Calculated properties

compound  space group  case  method  remark  result  observed
KO3Cl phase II  R3m, rhombohedral  -  r2SCAN  -  formation energy -0.83 eV/atom  KO3Cl (monoclinic, P21/m): formation enthalpy -93.5 kcal/mol, or -0.8109 eV/atom (298 K)
rhombohedral Al4C3  -  +0.75% uniaxial strain along [0001]  PBEsol  -  mean transverse strain -0.087 %  -
InS  I4/mmm, tetragonal  -  r²SCAN+rVV10  -  volume 22.0 Å³/atom  InS (Pnnm): volume 23.29 Å³/atom (diffraction)
NaGa2AlF6  Fm-3m, cubic  -  r2SCAN  without LO-TO splitting  highest zone-center phonon frequency 581 cm-1  -
Mo2SeTe3  Pm  sheet, 1 layer  PBE+D3(BJ)  -  cleavage energy 0.57 J/m2  -
LuPd2CdSb2  P-4m2  -  PBEsol with the coupling to phonons  -  Sommerfeld coefficient γ 5.88 mJ/(mol K²)  -
YBO3  Cmcm, orthorhombic  -  r²SCAN+U  -  volume 12.2 Å³/atom  -
orthorhombic KCaCl3  -  -  r²SCAN+rVV10  -  theoretical least direct gap 6.38 eV  -